Computed values

AlB2-type TaB2 (space group P6/mmm) / r²SCAN / P-wave velocity: 6.93 km/s / transverse sound velocity: 4.09 km/s / Debye temperature (ΘD): 643 K; vs lab value: Debye temperature = 452 K (calorimetric, low-temperature heat capacity)
rock-salt LaN (space group Fm-3m) / r²SCAN / P-wave velocity: 5.78 km/s / transverse sound velocity: 3.25 km/s / Debye temperature (ΘD): 406 K; vs lab value: Debye temperature = 300 K (calorimetric)
InP / r²SCAN / P-wave velocity: 4.93 km/s / transverse sound velocity: 2.70 km/s / Debye temperature (ΘD): 301 K; vs lab value: longitudinal speed of sound = 5.13 km/s, transverse speed of sound = 3.1 km/s, Debye temperature = 424 K (zincblende, 200 K, calorimetric)
Hg2Pt (space group P4/mmm) / r²SCAN+rVV10 / P-wave velocity: 3.16 km/s / transverse sound velocity: 1.43 km/s / Debye temperature (ΘD): 168 K; vs lab value: Debye temperature = 167 K (tetragonal, from recoil-free fraction, two-phase HgPt + Hg2Pt sample, 199Hg Mössbauer spectroscopy)
amorphous Si49Y30B21 oxide / r²SCAN+rVV10 (remark: a learned potential made the glass) / compressional wave velocity: 5.39 km/s / transverse sound velocity: 3.01 km/s
YTe3 (space group Cmcm) / r²SCAN / P-wave velocity: 3.14 km/s / Debye temperature (ΘD): 170 K; vs lab value: Debye temperature = 183.8 K (single crystal, calorimetric, relaxation calorimetry)
rutile-type MnF2 / AM05 / P-wave velocity: 5.64 km/s / transverse sound velocity: 2.67 km/s / Debye temperature (ΘD): 370 K; vs lab value: longitudinal speed of sound = 5.777 km/s (rutile, 298 K, isotropic Hill average from single-crystal elastic constants, ultrasonic pulse), transverse speed of sound = 2.841 km/s (rutile, 300 K, Hill average of single-crystal constants, pulse ultrasonic), Debye temperature = 397.5 K (rutile, 298 K, from elastic constants, from Hill average sound velocities at room temperature, ultrasonic pulse)
diamond-cubic Ge (space group Fd-3m) / optB88-vdW / P-wave velocity: 4.85 km/s / transverse sound velocity: 2.98 km/s / Debye temperature (ΘD): 339 K; vs lab value: longitudinal speed of sound = 5400 m/s, transverse speed of sound = 3.18 km/s (298 K, quasi-isotropic), Debye temperature = 360 K (diamond type)